{"compound": "Pa2O2Se", "space_group": "No. 164", "method": "r2SCAN meta-GGA", "energy above hull (E_hull) [meV/atom]": 0.0, "E_coh [eV/atom]": 7.04, "DOS at the Fermi level [per eV per atom]": 0.71, "bare Sommerfeld coefficient [mJ/(mol K²)]": 8.35, "theoretical density [g cm⁻³]": 10.63, "heat of formation with spin-orbit effects included [eV/atom]": -2.865}
{"compound": "BaAgAuSiTe4", "space_group": "No. 5", "method": "r2SCAN+rVV10", "S_vib(50 K) [J/(mol K)]": 101.6, "S_vib(100 K) [J/(mol K)]": 195.2, "S_vib(200 K) [J/(mol K)]": 313.6, "S_vib(298 K) [J/(mol K)]": 388.8, "S_vib(600 K) [J/(mol K)]": 525.6, "S_vib(1000 K) [J/(mol K)]": 626.4}
{"compound": "AgCu2Al", "space_group": "P-6m2", "method": "PET-OMAD-S (machine-learned potential)", "wavenumber of the lowest-lying optical phonon at the Brillouin zone centre (negative if imaginary) [cm^-1]": 76.30, "direction-averaged CLTE at 300 K [ppm/°C]": 17.10, "linear thermal expansivity normal to the c-axis at 300 K [ppm/°C]": 15.46, "linear thermal expansion coefficient parallel to the c axis at 300 K [ppm/°C]": 20.37, "heat-capacity-weighted average of the mode Grüneisen parameters at 300 K": 2.206, "Cp at 300 K [J/(mol K)]": 96.84}
{"compound": "HfZnGa", "space_group": "P-6m2", "method": "r2SCAN meta-GGA", "energy above hull (E_hull) [meV/atom]": 22, "E_coh [eV/atom]": 3.99, "DOS at the Fermi level [per eV per atom]": 0.33, "bare Sommerfeld coefficient [mJ/(mol K²)]": 2.31, "theoretical density [g cm⁻³]": 10.48, "heat of formation with spin-orbit effects included [eV/atom]": -0.435}
{"compound": "LaPtGa", "space_group": "Pnma", "method": "r2SCAN meta-GGA", "Cv(50 K) [J/(mol K)]": 38.1, "Cv(100 K) [J/(mol K)]": 60.6, "Cv(200 K) [J/(mol K)]": 70.8, "Cv(298 K) [J/(mol K)]": 72.9, "Cv(600 K) [J/(mol K)]": 74.4, "Cv(1000 K) [J/(mol K)]": 74.7}
{"compound": "Pd2RhSe6", "space_group": "No. 12", "method": "r2SCAN+rVV10", "energy above hull (E_hull) [meV/atom]": 59, "E_coh [eV/atom]": 3.77, "DOS at the Fermi level [per eV per atom]": 0.25, "bare Sommerfeld coefficient [mJ/(mol K²)]": 5.40, "theoretical density [g cm⁻³]": 6.80}
{"compound": "ScNiZn", "space_group": "No. 74", "method": "PBEsol+DMFT", "electronic specific-heat coefficient γ [mJ/(mol K²)]": 5.637}
{"compound": "calcite-type NiCO3", "method": "r2SCAN+U", "S_vib(50 K) [J/(mol K)]": 2.0, "S_vib(100 K) [J/(mol K)]": 12.5, "S_vib(200 K) [J/(mol K)]": 42.0, "S_vib(298 K) [J/(mol K)]": 68.5, "S_vib(600 K) [J/(mol K)]": 131.0, "S_vib(1000 K) [J/(mol K)]": 186.5, "lab value": "standard entropy = 85.4 J/(mol K) (298.15 K, evaluated compilation)"}
{"compound": "Sc2VRh5B2", "space_group": "No. 127", "method": "r2SCAN meta-GGA", "energy above hull (E_hull) [meV/atom]": 39, "E_coh [eV/atom]": 6.05, "DOS at the Fermi level [per eV per atom]": 0.23, "bare Sommerfeld coefficient [mJ/(mol K²)]": 5.4, "theoretical density [g cm⁻³]": 8.49}
{"compound": "ordered Zr0.5Ti0.5TaSi", "space_group": "No. 107", "method": "PBEsol+DMFT", "electronic specific-heat coefficient γ [mJ/(mol K²)]": 3.744}
{"compound": "Hf2Ge", "space_group": "No. 140", "method": "r2SCAN meta-GGA", "specific heat (300 K) [kJ/(kg K)]": 0.170, "molar electronic heat capacity Ce [J/(mol K)]": 0.9}
{"compound": "Y3Ir3Zn", "space_group": "No. 63", "method": "r2SCAN meta-GGA", "energy above hull (E_hull) [meV/atom]": 12, "E_coh [eV/atom]": 5.87, "DOS at the Fermi level [per eV per atom]": 0.54, "bare Sommerfeld coefficient [mJ/(mol K²)]": 8.82, "theoretical density [g cm⁻³]": 10.5, "heat of formation with spin-orbit effects included [eV/atom]": -0.823}
{"compound": "CoPt2", "space_group": "I4/mmm", "method": "r2SCAN meta-GGA", "energy above hull (E_hull) [meV/atom]": 0.0, "E_coh [eV/atom]": 5.52, "DOS at the Fermi level [per eV per atom]": 0.63, "bare Sommerfeld coefficient [mJ/(mol K²)]": 4.44, "theoretical density [g cm⁻³]": 17.73, "heat of formation with spin-orbit effects included [eV/atom]": -0.135}
{"compound": "Ni2IO6", "space_group": "No. 5", "method": "r2SCAN+U, quasi-harmonic to first order, at constant pressure, with the electrons' part, if any", "constant-pressure heat capacity Cp at 300 K calculated with r2SCAN+U [J/(mol K)]": 164.7}
{"compound": "Ag3CrF7", "space_group": "Cm", "method": "r2SCAN+U", "energy above hull (E_hull) [meV/atom]": 29, "DOS at the Fermi level [per eV per atom]": 0.14, "bare Sommerfeld coefficient [mJ/(mol K²)]": 3.6, "theoretical density [g cm⁻³]": 5.68}
{"compound": "La2AgP2O", "space_group": "No. 12", "method": "r2SCAN meta-GGA", "S_vib(50 K) [J/(mol K)]": 22.2, "S_vib(100 K) [J/(mol K)]": 67.2, "S_vib(200 K) [J/(mol K)]": 141.6, "S_vib(298 K) [J/(mol K)]": 194.4, "S_vib(600 K) [J/(mol K)]": 294.0, "S_vib(1000 K) [J/(mol K)]": 369.0}
{"compound": "Ba2Pd3AgGe4", "space_group": "No. 115", "method": "r2SCAN meta-GGA", "energy above hull (E_hull) [meV/atom]": 68, "E_coh [eV/atom]": 4.04, "DOS at the Fermi level [per eV per atom]": 0.52, "bare Sommerfeld coefficient [mJ/(mol K²)]": 12.2, "theoretical density [g cm⁻³]": 7.66}
{"compound": "ordered Ga0.5Al0.5P", "space_group": "No. 25", "method": "DFT (PBEsol)", "wavenumber of the lowest-lying optical phonon at the Brillouin zone centre (negative if imaginary) [cm^-1]": 77.25, "direction-averaged CLTE at 300 K [ppm/°C]": 3.573, "heat-capacity-weighted average of the mode Grüneisen parameters at 300 K": 0.530, "Cp at 300 K [J/(mol K)]": 42.50, "standard entropy at 298.15 K [J/(mol K)]": 48.22}
{"compound": "a-Si32.2Zn1.7O66.1", "method": "r2SCAN+rVV10", "remark": "a learned potential made the glass", "S_vib(300 K) [k_B per atom]": 1.73, "ZPE [meV/atom]": 103}
{"compound": "a-Hf13.7Al11.3Zr10.2O64.8", "method": "r2SCAN+rVV10", "remark": "a learned potential made the glass", "S_vib(300 K) [k_B per atom]": 2.14, "ZPE [meV/atom]": 74.5}
{"compound": "LiNiZnGa", "space_group": "No. 216", "method": "r2SCAN meta-GGA", "energy above hull (E_hull) [meV/atom]": 3, "E_coh [eV/atom]": 2.97, "DOS at the Fermi level [per eV per atom]": 0.32, "bare Sommerfeld coefficient [mJ/(mol K²)]": 3.04, "theoretical density [g cm⁻³]": 6.78}
{"compound": "BaAuAl2", "space_group": "No. 63", "method": "r2SCAN meta-GGA", "energy above hull (E_hull) [meV/atom]": 0.0, "E_coh [eV/atom]": 3.73, "DOS at the Fermi level [per eV per atom]": 0.41, "bare Sommerfeld coefficient [mJ/(mol K²)]": 3.88, "theoretical density [g cm⁻³]": 6.35, "heat of formation with spin-orbit effects included [eV/atom]": -0.600}
{"compound": "ordered VS0.8Se1.2", "space_group": "No. 156", "system": "at the lattice parameters of Sn5S4Se6", "method": "PBEsol+DMFT", "electronic specific-heat coefficient γ [mJ/(mol K²)]": 62.46}
{"compound": "Ti6AuZn5", "space_group": "No. 65", "method": "r2SCAN meta-GGA", "energy above hull (E_hull) [meV/atom]": 18, "E_coh [eV/atom]": 3.54, "DOS at the Fermi level [per eV per atom]": 0.49, "bare Sommerfeld coefficient [mJ/(mol K²)]": 13.9, "theoretical density [g cm⁻³]": 7.19, "heat of formation with spin-orbit effects included [eV/atom]": -0.309}